Calculated properties

Ca3Cr2Si3O12 [Ia-3d, cubic]
functional: revTPSS
μ_spin(Cr): 2.39 Bohr magnetons

Cr3C2 [Pnma]
functional: r2SCAN+D3
μ_spin(Cr): 1.55 Bohr magnetons
μ_spin(C): 0.07 Bohr magnetons

delafossite copper(I) chromite
functional: r2SCAN+rVV10
μ_spin(Cr): 2.39 Bohr magnetons
measured: ordered moment 2.8 μB (for Cr, give or take 0.2, the largest moment of an elliptical helix, at 5 K, by neutron diffraction, on a single crystal)

Sr3Cr2O8 [R-3m]
functional: revPBE
μ_spin(Cr): 0.74 Bohr magnetons

Cr23C6 [Fm-3m, cubic]
functional: BLYP
μ_spin(Cr): 0.00 Bohr magnetons

C15 ZrCr2 [Fd-3m]
functional: rev-vdW-DF2
μ_spin(Cr): 0.00 Bohr magnetons

Cr3B4 [Immm, orthorhombic]
functional: SCAN
μ_spin(Cr): 1.54 Bohr magnetons

LiCrGe2O6 [P2_1/c, monoclinic]
functional: SCAN
μ_spin(Cr): 2.36 Bohr magnetons
measured: ordered moment 2.33 μB (for Cr)

CrSb2 [Pnnm]
functional: r2SCAN+D4
μ_spin(Cr): 3.04 Bohr magnetons
measured: ordered moment 1.94 μB (marcasite/loellingite type, for Cr, 4 K, neutron diffraction)